Simulation summary

HSE06 with spin–orbit coupling gives electrons in CuGeAsS [R3m] a maximum power factor per unit relaxation time (PF/τ) at 300 K of 9.8 ×10¹⁰ W/(m K² s), a maximum power factor per unit relaxation time (PF/τ) at 600 K of 30 ×10¹⁰ W/(m K² s) and a maximum power factor per unit relaxation time (PF/τ) at 900 K of 59 ×10¹⁰ W/(m K² s).
LC-ωPBE predicts that AlN [Fm-3m] (+1% biaxial strain in the (001) plane, other dimensions held) has a calculated direct band gap of 12.76 eV. In the lab, AlN (F-43m) shows a smallest direct gap of 5.93 eV (film, spectroscopic ellipsometry).
DFT-r2SCAN predicts that HgCd2ZnSe4 [I-42m] has a bulk modulus B_0 of 54 GPa.
r2SCAN with hybrid band edges predicts that an amorphous BN0.39O0.91/GaN gate stack (remark: a learned potential made the glass) has a barrier height for holes going from GaN to BN0.39O0.91 of 0.451 eV.
DFT-r2SCAN gives YPt2Cu2 [I4/mmm] a bulk modulus B_0 of 141 GPa.
DFT-r2SCAN gives the 189Os Mössbauer spectrum of CaCoOsO6 [P312] an Os isomer shift relative to a ¹⁸⁹Ir source of -1.70 mm/s.
DFT-HSE06 predicts that a vacancy–Be defect pair (V_Ga–Be_Ga) in CuAu-type InGaAs2 (ordered alloy) (remark: Be_Ga–v_Ga can rearrange into a lower defect; v_Ga can rearrange into a lower defect) has a complex binding energy for Fermi energy at mid-gap (positive = bound) of -0.15 eV and a complex binding energy for Fermi energy at the conduction band edge (positive = bound) of -0.39 eV.
DFT-HSE06 predicts that GaAl6N4As3 [R3m] (remark: doubtful: it includes the strain energy of another functional's geometry) has a formation energy per atom of -0.53 eV atom⁻¹.
r2SCAN+U gives NdMnO3 [Pnma] a stiffness coefficient c44 of 87.5 GPa, a stiffness coefficient c55 of 79.9 GPa and a stiffness coefficient c66 of 92.5 GPa.
r2SCAN+U gives MgVSiO4 [P4122] a maximum magnetic moment on an individual atom of 2.15 μB, a magnetic polarization J of 0.00 T and a lowest energy among non-FM spin configurations, referenced to FM of -221 meV per magnetic atom.
DFT-r2SCAN gives monoclinic Cu2SiS3 (remark: without LO-TO splitting) a highest-frequency Γ mode without LO–TO splitting of 553 cm⁻¹.
PET-OMat-S (machine-learned potential) gives NaLiTe [F-43m] an atomic volume of 28.4 Å³ per atom. In the lab, NaLiTe (Pnma) shows a volume of 25.07 Å³/atom (diffraction).